Computed values

Within r²SCAN, BaPd$_{3}$As in #129 is found to have a volume of 20.8 Å³ per atom. As measured, Sr2VO4 (I4/mmm) has a volume of 13.22 Å³/atom (diffraction). alpha-Sr$_{2}$VO$_{4}$ was studied in r²SCAN+U, where its volume equals 13.3 Å³ per atom. In experiments on LuVO4 (I41/amd), the volume is 12.80 Å³/atom (298 K, diffraction). LuVO$_{4}$ (lutetium orthovanadate) in #63 was studied in GGA-PBEsol, where its volume equals 14.2 Å³ per atom. TaMnRu$_{2}$ in #123 was studied in GAM, where its volume equals 14.9 Å³ per atom.